First-principles data

When N migration by the interstitial mechanism in InGaZnO4 (ordered crystalline, charge -1) is calculated with r2SCAN (remark: this method missed its lab check), the migration barrier (along [0 1 0]) is 1.14 eV.

We ran rMS-RPBEl on fluorite-type yttrium dihydride and found that its volume is 12 Å³ per atom. Experimentally, YH2 (Fm-3m) has a volume of 11.71 Å³/atom (diffraction).

When the yttrium chromium oxide Y₂CrO₆ (C2/c) is calculated with r2SCAN, the electron density of states mass is 6.6 m_e, the effective density of conduction states at 300 K is 4.2e+20 per cm³, the distance to the next conduction band is 0.03 eV, the hole mass is 3.2 m_e, the hole density of states mass is 9.2 m_e and the effective density of valence states at 300 K is 7e+20 per cm³.

When the copper cobalt palladium sulfide CuCoPdS₄ (Imma) is calculated with r2SCAN, the absorption of a small sphere in water (400 to 700 nm) is 14 μm²/μm³ and the absorption of a small sphere in water (700 to 1350 nm) is 3.0 μm²/μm³.

We ran r2SCAN on YFe11Si (C2/m) and found that its elastic constant (C46) is -3.0 GPa.

We ran r2SCAN+U on Ni₃Mn₂Sb(PO₄)₆ (P1) and found that its electrons per atom (filled shells, Sb 5p) is 1.1, its band centre from the Fermi level (filled shells, Sb 5p) is -7.49 eV, its electrons per atom (filled shells, P 3p) is 1.1, its band centre from the Fermi level (filled shells, P 3p) is -5.51 eV, its electrons per atom (filled shells, O 2p) is 5.1 and its band centre from the Fermi level (filled shells, O 2p) is -3.45 eV.

We ran r2SCAN on Ni₁₄IrSn intermetallic (Amm2) and found that its states at the Fermi level per eV per atom of its element (Ni 3d) is 1.11, its states at the Fermi level per eV per atom of its element (Ir 5d) is 0.66, its states at the Fermi level per eV per atom of its element (Sn 5s) is 0.076 and its states at the Fermi level per eV per atom of its element (Sn 5p) is 0.18.

When P63/mmc NiSb(10-11) on I4/mmm Pt2Si(100) is calculated with r2SCAN+rVV10, the work of separation is 2.62 J/m², the shortest distance across is 2.49 Å and the contact potential is -0.906 eV.